r2SCAN+rVV10 run on Ag2F(10-10) [P-3m1] grown on Li3NbO4(100) [I-43m] (remark: this method failed a lab check: work of separation) finished: ideal work of separation (W_sep) = 1.23 J m-2
r2SCAN+rVV10 run on C8H5NO8U (C2/c, no. 15) finished: ΔHf = -1.0 eV atom⁻¹
GW (G0W0 from r2SCAN) run on AlB2P2As (I-4m2, no. 119), (001) in-plane biaxial strain of +1% finished: calculated E_gap = 1.5 eV
r²SCAN run on In2Al2As3Sb (Fmm2) finished: volumetric mass density = 4.835 g/cm3, mean nearest-neighbour distance = 2.542 Å, cell length a = 8.461 Å, b-axis length = 8.514 Å, length of lattice vector c = 12.02 Å, average Al-site bond length (4 nearest neighbors) = 2.532 Å
r2SCAN+rVV10 run on Mg4CdTe5 (P3m1, no. 156) finished: elastic shear modulus = 12.8 GPa, tensile modulus = 34.5 GPa, Poisson's ratio (μ) = 0.35, volumetric mass density = 4.18 g/cm3, hydrostatic bulk modulus = 39.2 GPa, AU = 0.20
r²SCAN run on YMgAg (P-62m, no. 189), (11-21)-oriented surface, MgAg termination above Y and, on the other side, 2 Ag termination above 2 Y finished: avg. surface energy γs = 1.03 J m-2, half the trace of the mean surface stress tensor (tensile positive) = 0.3 N/m
r²SCAN run on Mn5Ga3 (Cmmm, no. 65) finished: maximum spin moment within an atomic sphere = 3.54 Bohr magnetons
r²SCAN run on Cu3Sn (P63/mmc) finished: incompressibility = 124 GPa [experiment: Cu3Sn (Pmmn): bulk modulus = 113.8 GPa (ultrasonic pulse-echo)]
r2SCAN+U run on Mn3Cr2Ge3O12 (Ia-3d, no. 230) finished: elastic shear modulus = 67.8 GPa, tensile modulus = 177 GPa, Poisson's ratio (μ) = 0.30, volumetric mass density = 5.16 g/cm3, hydrostatic bulk modulus = 151 GPa, AU = 0.04 [experiment: density = 5.197 g/cm³ (garnet, X-ray density)]
r2SCAN+U+rVV10 run on RbKMnCl6 (P312, no. 149) finished: electron effective mass m* = 8.90 m_0
r2SCAN+rVV10 run on amorphous SiO2–CaO (59.2 mol% SiO2, 40.8 mol% CaO) (remark: a learned potential made the glass) finished: Cahill-Pohl lower limit to the thermal conductivity at 300 K = 1.0 W m-1 K-1, high-temperature limit of the Cahill-Pohl minimum thermal conductivity = 1.2 W m-1 K-1, vL = 5.76 km s⁻¹, shear-wave velocity VS = 3.20 km s⁻¹
r²SCAN run on NaZr2VF11 (C2/m, no. 12) finished: cell length a = 9.180 Å, b-axis length = 6.753 Å, length of lattice vector c = 7.802 Å
r²SCAN run on Y2MgIr4Si3 (P-4m2, no. 115) finished: elastic shear modulus = 51.9 GPa, tensile modulus = 141 GPa, Poisson's ratio (μ) = 0.36, volumetric mass density = 10.3 g/cm3, hydrostatic bulk modulus = 170 GPa, AU = 0.71
r2SCAN+SOC run on GeAs2Te4 (R-3m, no. 166) (remark: The undoped crystal's own electrons and holes change the coefficient by 10 μV/K or more up to 10¹⁸ per cm³ at 300 K, up to 10¹⁹ at 600 K and up to 10²⁰ at 900 K, and the second set's often at heavier doping and lower temperature too. Those values, of which some even have their sign reversed, hang on the gap, and on giving electrons and holes the same relaxation time. r2SCAN usually makes a gap too narrow. HSE06 gives these bands a gap of 0.31 eV) finished: intrinsic carrier concentration at 300 K = 7.2e+17 per cm³, intrinsic carrier concentration at 600 K = 1.1e+19 per cm³, intrinsic carrier concentration at 900 K = 4.4e+19 per cm³
r2SCAN+rVV10 with HSE06 band edges run on Rb2AgNbS4 (Fddd), Sr on Ag's site (remark: further charges may be stable) finished: zero-phonon line for hole capture in charge state 0 = 2.26 eV, relaxation energy E_rel (hole capture, initial charge 0) = 0.45 eV, average phonon energy for hole capture in charge state 0 = 32 meV, lower bound on the Huang–Rhys factor S for hole capture in charge state 0 = 13.8, classical barrier ΔEb for non-radiative hole capture in the 0 charge state = 1.84 eV, PL peak position for radiative hole capture by the 0 charge state = 1.81 eV
r²SCAN run on YCu3O3 (Im-3, no. 204) finished: net magnetization = 0.0 Bohr magnetons per atom